crystal  space group  functional  bulk modulus B0 [GPa]  experiment
Ba3CaNb2O9  P-3m1  r²SCAN  130  -
KBaGa  P-3m1, no. 164  r²SCAN  10  -
MgGeO3  R3c  r²SCAN  206  bulk modulus = 213 GPa (powder, X-ray diffraction in a diamond-anvil cell to 10 GPa)
Sc2Cr2C3  C2/m  r²SCAN  171  -